Calculated properties

According to r²SCAN, AuPd2AgO4 [P2/m, No. 10] has a bulk modulus of 145 GPa.
At the r2SCAN+rVV10 with HSE06 band edges level, SrO(100) covered by TaB2(0001) (remark: this method failed a lab check: a barrier's change between two metals on one substrate) shows an electron barrier of 0.31 eV and a hole barrier of 4.47 eV.
According to r²SCAN, VAlAc3S7 [P6_3, No. 173] has a mean field temperature of 476 K, a Curie Weiss temperature of -382 K, a magnon bandwidth of 95 meV and a fastest magnon speed of 44 km/s.
According to HSE, N on O's site next to Y on Al's site in alpha-Al2O3 [R-3c] (remark: N_O–Y_Al(+4) may not be converged; the host may rearrange around N_O–Y_Al(+3); the host may rearrange around N_O–Y_Al(+4)) has a transition level above valence band (+4/+3) of 0.46 eV and a transition level below conduction band (+4/+3) of 7.65 eV.
At the r²SCAN level, Ca6Cu2Al [Immm] shows an electrons outside the atoms per formula unit of 0.90.
At the HSE level, HoIBr2 [C2/m, No. 12] (remark: 4f levels left out) shows a calculated band gap of 4.20 eV.
At the r²SCAN level, Ga5PdCa2 [Cmcm, No. 63] shows an absorption of a small sphere in water (400 to 700 nm) of 14 μm²/μm³ and an absorption of a small sphere in water (700 to 1350 nm) of 3.9 μm²/μm³.
According to r2SCAN+D3(BJ), a free-standing 2D crystal of Hf2STe3 [C2/m, No. 12] (1 layer thick) has a cleavage energy of 0.27 J/m².
At the r2SCAN+rVV10 level, AlGaZnTe4 [I-4, No. 82] shows a volume of 30.3 Å³ per atom.
At the r2SCAN+D3(BJ)-ATM+SOC level, the (110) surface of Y2ZnAl [Fm-3m] (12.6 Å film) shows a work function of 3.70 eV.
At the r²SCAN level, chromium aluminium carbide MAX phase [P6_3/mmc, No. 194] shows a thermal expansion at 300 K (a) of 9.3 ppm/K, a thermal expansion at 300 K (b) of 9.3 ppm/K and a thermal expansion at 300 K (c) of 9.5 ppm/K. In experiments on it, the linear thermal expansion coefficient is 12.8 10⁻⁶/K (powder, in the basal plane, 298 to 1073 K, high-temperature X-ray diffraction) and the linear thermal expansion coefficient is 11.7 10⁻⁶/K (211 MAX phase, along c, high-temperature diffraction).
According to r2SCAN+U+rVV10, K4MnRu4(CO3)8·8H2O [P-1, No. 2] has a hole mass (at 7° from [011]) of 20 m_e and a hole mass (at 13° from [01−1]) of 42 m_e.
At the r²SCAN level, InCuCa2 [Amm2, No. 38] shows an energy of formation of -0.32 eV per atom.
According to r2SCAN+rVV10 with HSE06 band edges, P4/mmm Ca3BN3(110) on I41/a CaMoO4(001) has a valence offset (film less substrate) of 4.05 eV and a conduction offset (film less substrate) of 0.525 eV.
At the r²SCAN level, Pd2CoTa [Amm2, No. 38] shows an electrons per atom (filled shells, Ta 5d) of 3.9, a band centre from the Fermi level (filled shells, Ta 5d) of -3.32 eV, an electrons per atom (filled shells, Co 3d) of 7.8, a band centre from the Fermi level (filled shells, Co 3d) of -2.25 eV, an electrons per atom (filled shells, Pd 4d) of 9.2 and a band centre from the Fermi level (filled shells, Pd 4d) of -4.23 eV.
According to r2SCAN+U, MnAlF5 [C2/c] has a bulk over shear modulus of 1.93, a longitudinal sound speed of 6.28 km/s, a transverse sound speed of 3.48 km/s, a mean sound speed of 3.87 km/s, a Debye temperature of 504 K and a minimum lattice thermal conductivity of 1.4 W/(m K).
According to r2SCAN on a learned potential's paths, Vac(S) migration in pentavanadium octasulfide (V5S8) [C2/m, No. 12] (ion charge: -2, path: the easiest that leads in all three directions) has a migration barrier in all three directions of 2.13 eV.
According to rVV10, TiTaSnSe6 [P3m1] has a bulk modulus of 38 GPa.
According to GGA-PBEsol, SnCuCo2 [Amm2, No. 38] has a density of 9.810 g/cm³, a mean distance to the nearest neighbour of 2.513 Å, a lattice constant a of 4.185 Å, a lattice constant b of 5.246 Å, a lattice constant c of 9.256 Å and a mean distance from Co to its 12 nearest neighbours of 2.611 Å.
According to r²SCAN, Ir3W2B5 [Imm2, No. 44] has a colour CIELAB (L*) of 77, a colour CIELAB (a*) of 0.00, a colour CIELAB (b*) of 1 and a colour CIELAB (C*) of 1.
According to HSE, Mo(V) in aluminium orthovanadate (AlVO4) [I-4, No. 82] has a transition level above valence band (+1/0) of 3.67 eV and a transition level below conduction band (+1/0) of 1.35 eV.
At the PET-OMATPES (a learned potential that was trained on r2SCAN), at its own relaxed structure and not DFT's level, RhGe [Pnma] shows an energy of formation of -0.56 eV per atom. In experiments on RhGe (Pnma), the formation enthalpy is -110 kJ/mol (by direct synthesis calorimetry).
According to r2SCAN+U, Mn11ZnO16 [C222, No. 21] has an effective density of valence states at 300 K of 2.8e+20 per cm³, a distance to the next valence band of its spin of 0.01 eV and a distance to the valence top of the other spin of 0.08 eV.
According to r2SCAN+rVV10 shifted to the HSE06 gap, RbCeCdS3 [Cmcm] has an onset of direct absorption at 1 per μm of 3.41 eV, a calculated onset above band gap of 0.03 eV, an onset of direct absorption at 10 per μm of 5.45 eV, a direct absorption at 589 nm of 0.00 per μm and an efficiency of an ideal solar cell 0.5 μm thick by direct absorption of 0.5 %.
According to r2SCAN+rVV10, the 1L-MoTe2/Ag(110) interface has a unrelaxed work of separation of 0.788 J/m², a spacing of 2.65 Å and a work function of the contact of 4.13 eV.
According to r²SCAN, HfRuPtCu [Pmmm] has a unscreened plasma energy of free electrons of 4.26 eV, a least unscreened plasma energy over polarisations of 3.58 eV, a lowest plasmon of 14.03 eV, a sunlight absorbed by an opaque piece of 44 %, a daylight through a 10 nm film of 14 % and a width of hyperbolic range of 0.00 eV.
According to r2SCAN+U, FeBi3Ba4O12 [Im-3m, No. 229] has a permittivity at 633 nm (ε1) of 4.8 and a permittivity at 633 nm (ε2) of 3.2.
According to G0W0@r2SCAN, chalcopyrite lithium indium ditelluride has a least direct gap by G0W0 from r2SCAN of 2.72 eV and an excess of the least direct gap over the band gap by G0W0 from r2SCAN of 0.00 eV. Experiment gives it a band gap of 1.46 eV (chalcopyrite).
At the r2SCAN+rVV10 level, Pnma PtSi(101) on F-43m BP(110) shows a shortest distance across of 2.04 Å and an interface dipole of -0.145 eV.
At the r2SCAN+rVV10 level, AuFrO2 [Cmcm, No. 63] shows an energy above hull of 0.0 meV/atom, a density of 7.52 g/cm³ and a formation energy with spin-orbit coupling of -0.893 eV/atom.
According to r2SCAN+rVV10, C17H17N3 [P-1, No. 2] has an energy above hull of 179 meV/atom, a cohesive energy of 5.01 eV/atom and a density of 1.31 g/cm³.
According to r2SCAN+U, RuCoNaCl6 [C2, No. 5] has a distance to the next valence band of its spin of 0.08 eV.